Computed values

With r2SCAN, we obtain for Ge3PtY2 in Fmmm, no. 69 an E_hull of 4 meV atom⁻¹, a cohesive energy Ec of 5.22 eV atom⁻¹, a density of states at the Fermi level of 0.43 per eV per atom, a bare electronic specific heat coefficient γ of 6.12 mJ/(mol K²), a D_calc of 7.90 g/cm3 and an E_form (SOC) of -0.955 eV atom⁻¹.
Calculations on Al3Ga2Sr in C2/m, no. 12 with r2SCAN yield an E_hull of 77 meV atom⁻¹, a cohesive energy Ec of 3.33 eV atom⁻¹, a density of states at the Fermi level of 0.36 per eV per atom, a bare electronic specific heat coefficient γ of 5.16 mJ/(mol K²) and a D_calc of 4.11 g/cm3.
Calculations on HfKRhS3 in P21/m, no. 11 with r2SCAN yield an E_hull of 54 meV atom⁻¹, a cohesive energy Ec of 4.97 eV atom⁻¹, a density of states at the Fermi level of 0.29 per eV per atom, a bare electronic specific heat coefficient γ of 4.08 mJ/(mol K²), a D_calc of 5.15 g/cm3 and an E_form (SOC) of -1.377 eV atom⁻¹.
Calculations on AuLa2Mg4Pd in Amm2, no. 38 with r2SCAN yield an E_hull of 0.0 meV atom⁻¹, a cohesive energy Ec of 3.32 eV atom⁻¹, a density of states at the Fermi level of 0.50 per eV per atom, a bare electronic specific heat coefficient γ of 9.52 mJ/(mol K²), a D_calc of 5.80 g/cm3 and an E_form (SOC) of -0.555 eV atom⁻¹.
With r2SCAN, we obtain for GeNbRu in Ima2, no. 46 an E_hull of 0.0 meV atom⁻¹, a cohesive energy Ec of 6.01 eV atom⁻¹, a density of states at the Fermi level of 0.60 per eV per atom, a bare electronic specific heat coefficient γ of 4.20 mJ/(mol K²) and a D_calc of 9.62 g/cm3.
Calculations on Ag2Si2Y in I4/mmm, no. 139 with r2SCAN yield an E_hull of 0.0 meV atom⁻¹, a cohesive energy Ec of 4.26 eV atom⁻¹, a density of states at the Fermi level of 0.19 per eV per atom, a bare electronic specific heat coefficient γ of 2.25 mJ/(mol K²) and a D_calc of 6.52 g/cm3.
Calculations on NbSn5 in Pmma, no. 51 with r2SCAN yield an E_hull of 146 meV atom⁻¹, a cohesive energy Ec of 3.70 eV atom⁻¹, a density of states at the Fermi level of 0.45 per eV per atom, a bare electronic specific heat coefficient γ of 6.36 mJ/(mol K²), a D_calc of 7.67 g/cm3 and an E_form (SOC) of 0.090 eV atom⁻¹.
With r2SCAN, we obtain for HoRh2Si2 in I4/mmm, no. 139 an E_hull of 0.0 meV atom⁻¹, a density of states at the Fermi level of 0.42 per eV per atom, a bare electronic specific heat coefficient γ of 5.00 mJ/(mol K²) and a D_calc of 8.82 g/cm3.
With r2SCAN, we obtain for GaNiSc in Pnma, no. 62 an E_hull of 0.0 meV atom⁻¹, a cohesive energy Ec of 4.52 eV atom⁻¹, a density of states at the Fermi level of 0.58 per eV per atom, a bare electronic specific heat coefficient γ of 4.08 mJ/(mol K²) and a D_calc of 6.18 g/cm3.
Calculations on CsInTe3Yb in Cmcm, no. 63 with r²SCAN+rVV10 yield an E_hull of 25 meV atom⁻¹, a cohesive energy Ec of 3.40 eV atom⁻¹, a density of states at the Fermi level of 0.56 per eV per atom, a bare electronic specific heat coefficient γ of 7.92 mJ/(mol K²), a D_calc of 5.81 g/cm3 and an E_form (SOC) of -1.191 eV atom⁻¹.
Calculations on Magnéli phase O9V5 in P-1, no. 2 with r2SCAN yield an E_hull of 0.0 meV atom⁻¹, a cohesive energy Ec of 6.16 eV atom⁻¹, a density of states at the Fermi level of 0.27 per eV per atom, a bare electronic specific heat coefficient γ of 8.8 mJ/(mol K²) and a D_calc of 4.74 g/cm3.
With r2SCAN, we obtain for BaInSr4 in P4/mmm, no. 123 an E_hull of 38 meV atom⁻¹, a cohesive energy Ec of 2.13 eV atom⁻¹, a density of states at the Fermi level of 0.41 per eV per atom, a bare electronic specific heat coefficient γ of 5.76 mJ/(mol K²) and a D_calc of 3.33 g/cm3.
With r2SCAN, we obtain for AuCu4Pt3 in I4/mmm, no. 139 an E_hull of 13 meV atom⁻¹, a cohesive energy Ec of 4.65 eV atom⁻¹, a density of states at the Fermi level of 0.36 per eV per atom, a bare electronic specific heat coefficient γ of 6.72 mJ/(mol K²), a D_calc of 15.71 g/cm3 and an E_form (SOC) of -0.138 eV atom⁻¹.
Calculations on Ga2PdSr3 in Pnma, no. 62 with r2SCAN yield an E_hull of 56 meV atom⁻¹, a cohesive energy Ec of 3.03 eV atom⁻¹, a density of states at the Fermi level of 0.79 per eV per atom, a bare electronic specific heat coefficient γ of 11.10 mJ/(mol K²) and a D_calc of 4.56 g/cm3.
Calculations on Ga3RuSn2Y3 in P-62m, no. 189 with r2SCAN yield an E_hull of 36 meV atom⁻¹, a cohesive energy Ec of 4.44 eV atom⁻¹, a density of states at the Fermi level of 0.29 per eV per atom, a bare electronic specific heat coefficient γ of 6.12 mJ/(mol K²), a D_calc of 6.85 g/cm3 and an E_form (SOC) of -0.702 eV atom⁻¹.
Calculations on FeNbTe4 in Pmn21 with r²SCAN+rVV10 yield an E_hull of 29 meV atom⁻¹, a cohesive energy Ec of 3.92 eV atom⁻¹, a density of states at the Fermi level of 0.31 per eV per atom, a bare electronic specific heat coefficient γ of 4.38 mJ/(mol K²), a D_calc of 7.13 g/cm3 and an E_form (SOC) of -0.300 eV atom⁻¹.
Calculations on IrRh2Se6 in C2/m, no. 12 with r2SCAN yield an E_hull of 13 meV atom⁻¹, a cohesive energy Ec of 4.16 eV atom⁻¹, a density of states at the Fermi level of 0.20 per eV per atom, a bare electronic specific heat coefficient γ of 4.23 mJ/(mol K²), a D_calc of 8.33 g/cm3 and an E_form (SOC) of -0.468 eV atom⁻¹.
With r2SCAN, we obtain for Ru3Sb2Sc3Si in P-62m, no. 189 an E_hull of 0.0 meV atom⁻¹, a cohesive energy Ec of 5.41 eV atom⁻¹, a density of states at the Fermi level of 0.28 per eV per atom, a bare electronic specific heat coefficient γ of 6.03 mJ/(mol K²), a D_calc of 7.44 g/cm3 and an E_form (SOC) of -0.884 eV atom⁻¹.
Calculations on CaRh2Sn4 in Pnma, no. 62 with r2SCAN yield an E_hull of 6 meV atom⁻¹, a cohesive energy Ec of 4.30 eV atom⁻¹, a density of states at the Fermi level of 0.29 per eV per atom, a bare electronic specific heat coefficient γ of 4.83 mJ/(mol K²), a D_calc of 8.10 g/cm3 and an E_form (SOC) of -0.577 eV atom⁻¹.
With r2SCAN, we obtain for Cr8Cu3NiS16 in R3m, no. 160 an E_hull of 2 meV atom⁻¹, a cohesive energy Ec of 4.16 eV atom⁻¹, a density of states at the Fermi level of 0.36 per eV per atom, a bare electronic specific heat coefficient γ of 24.1 mJ/(mol K²) and a D_calc of 4.12 g/cm3.
Calculations on Ba6PdRh in P-31c, no. 163 with r2SCAN yield an E_hull of 20 meV atom⁻¹, a cohesive energy Ec of 2.99 eV atom⁻¹, a density of states at the Fermi level of 0.66 per eV per atom, a bare electronic specific heat coefficient γ of 12.32 mJ/(mol K²) and a D_calc of 4.40 g/cm3.
With r2SCAN, we obtain for CuFe2Rh3 in P4/mmm, no. 123 an E_hull of 8 meV atom⁻¹, a cohesive energy Ec of 5.10 eV atom⁻¹, a density of states at the Fermi level of 0.40 per eV per atom, a bare electronic specific heat coefficient γ of 5.64 mJ/(mol K²) and a D_calc of 10.16 g/cm3.
Calculations on CFeLa2Mg in P4/mmm, no. 123 with r2SCAN yield an E_hull of 92 meV atom⁻¹, a cohesive energy Ec of 4.45 eV atom⁻¹, a density of states at the Fermi level of 0.77 per eV per atom, a bare electronic specific heat coefficient γ of 9.05 mJ/(mol K²) and a D_calc of 5.41 g/cm3.
Calculations on Mo13V2 in P-1, no. 2 with r2SCAN yield an E_hull of 1 meV atom⁻¹, a cohesive energy Ec of 5.56 eV atom⁻¹, a density of states at the Fermi level of 0.47 per eV per atom, a bare electronic specific heat coefficient γ of 16.5 mJ/(mol K²) and a D_calc of 9.76 g/cm3.
Calculations on IrMn5Ta6 in Immm, no. 71 with r2SCAN yield an E_hull of 66 meV atom⁻¹, a cohesive energy Ec of 6.10 eV atom⁻¹, a density of states at the Fermi level of 0.36 per eV per atom, a bare electronic specific heat coefficient γ of 10.2 mJ/(mol K²), a D_calc of 14.84 g/cm3 and an E_form (SOC) of -0.198 eV atom⁻¹.
With r2SCAN, we obtain for MgPd6W in P4/mmm, no. 123 an E_hull of 13 meV atom⁻¹, a cohesive energy Ec of 4.57 eV atom⁻¹, a density of states at the Fermi level of 0.31 per eV per atom, a bare electronic specific heat coefficient γ of 5.84 mJ/(mol K²), a D_calc of 11.72 g/cm3 and an E_form (SOC) of -0.285 eV atom⁻¹.
With r2SCAN, we obtain for Al3Cr in I4/mmm, no. 139 an E_hull of 0.0 meV atom⁻¹, a cohesive energy Ec of 3.77 eV atom⁻¹, a density of states at the Fermi level of 0.27 per eV per atom, a bare electronic specific heat coefficient γ of 2.56 mJ/(mol K²) and a D_calc of 3.75 g/cm3.
Calculations on Pd2CuZn9 in P-1 with r2SCAN yield an E_hull of 76 meV atom⁻¹, a cohesive energy Ec of 2.32 eV atom⁻¹, a density of states at the Fermi level of 0.26 per eV per atom, a bare electronic specific heat coefficient γ of 7.4 mJ/(mol K²) and a D_calc of 8.65 g/cm3.
With r2SCAN, we obtain for Ag4Zn in I4/mmm an E_hull of 8 meV atom⁻¹, a cohesive energy Ec of 2.60 eV atom⁻¹, a density of states at the Fermi level of 0.26 per eV per atom, a bare electronic specific heat coefficient γ of 3.05 mJ/(mol K²) and a D_calc of 9.94 g/cm3.
With r2SCAN, we obtain for PdPt2Sn4 in R-3m an E_hull of 7 meV atom⁻¹, a cohesive energy Ec of 4.57 eV atom⁻¹, a density of states at the Fermi level of 0.30 per eV per atom, a bare electronic specific heat coefficient γ of 5.04 mJ/(mol K²), a D_calc of 10.86 g/cm3 and an E_form (SOC) of -0.483 eV atom⁻¹.
With r2SCAN, we obtain for Al3MnNi4 in R-3m, no. 166 an E_hull of 10 meV atom⁻¹, a cohesive energy Ec of 4.66 eV atom⁻¹, a density of states at the Fermi level of 0.55 per eV per atom, a bare electronic specific heat coefficient γ of 10.40 mJ/(mol K²) and a D_calc of 6.49 g/cm3.
Calculations on CoPt in R-3m, no. 166 with r2SCAN yield an E_hull of 122 meV atom⁻¹, a cohesive energy Ec of 5.22 eV atom⁻¹, a density of states at the Fermi level of 0.81 per eV per atom, a bare electronic specific heat coefficient γ of 3.80 mJ/(mol K²), a D_calc of 15.78 g/cm3 and an E_form (SOC) of -0.007 eV atom⁻¹. Experiment gives CoPt (P4/mmm) a density of 15.7 g/cm³ (permanent-magnet alloy, 76.7 wt% Pt) and a formation enthalpy of -25 kJ/mol (thermochemical compilation).